Within DFT-r2SCAN, LiSiON in P4₂/m, no. 84 is found to have a density of 2.65 g/cm^3 and an atomization energy per atom of 5.48 eV atom⁻¹.
Within DFT-r2SCAN, NaTl₂Bi in P4₂/mmc, no. 131 is found to have a ΔEf of -0.20 eV atom⁻¹.
Within MACE-MPA-0 (machine-learned potential), CuS in P4₂/mmc, no. 131 (-1.6% uniaxial strain along [100]) is found to have a strain energy of 0.966 meV atom⁻¹ and a uniaxial normal stress (compression negative) of -1.064 GPa.
Within DFT-r2SCAN, DySiTe₃ in P-31m, no. 162 is found to have a ΔEf of -0.80 eV atom⁻¹.
Nb2CN in Fd-3m was studied in DFT-PBE, where its density of electronic states g(E) within roughly 0.4 eV on either side of the Fermi level equals 0.367 states/eV per atom and its relative energy vs. P4/mmm ordering equals -29.89 meV atom⁻¹.
fluorite-type NbH₂ (-1.2% uniaxial strain along [001]) was studied in DFT-PBEsol, where its density equals 6.864 g/cm^3, its average nearest-neighbor distance equals 1.954 Å, its shortest Nb–neighbor distance in the first coordination shell equals 1.954 Å, its distance from Nb to its farthest first-shell neighbor equals 1.954 Å and its mean strain normal to the load axis equals 0.403 %.
Within DFT-r2SCAN, RbB₂O₃F in P3, no. 143 is found to have a compression modulus of 53 GPa.
Within DFT-PBE, 2H-SiC in P6₃mc, no. 186 (at 4 GPa) is found to have a V/N of 10.3 Å³/atom. As measured, SiC (P63mc) at ambient pressure has a volume of 10.34 Å³/atom (diffraction).
TaMo in P4/nmm, no. 129 (2 + 2 superlattice) was studied in DFT-PBEsol, where its ρ0 × λ (∥ c) equals 7.810 10⁻¹⁶ Ω m².
HfTiC in Cmmm was studied in DFT-PBEsol, where its density of electronic states g(E) within roughly 0.2 eV on either side of the Fermi level equals 0.588 states/eV per atom, its G_VRH equals 110.2 GPa, its E_VRH equals 277.1 GPa, its Drude ħω_p (rms average over x, y and z) equals 3.729 eV, its orientation-averaged ρλ product equals 13.44 10⁻¹⁶ Ω m² and its Poisson's ratio (Voigt–Reuss–Hill average) equals 0.257.
Zr₂TcIr in Fm-3m, no. 225 was studied in phonons alone in r2SCAN, at 300 K, where its electronic mean free path ℓ at T = 300 K calculated with r²SCAN equals 36.1 nm.
B4 ZnO (+1% biaxial strain in the (0001) plane) was studied in DFT-r2SCAN, where its effective mass of electrons equals 0.19 m₀. Experimentally, unstrained ZnO (wurtzite, P63mc) has an electron mass of 0.27 m_e.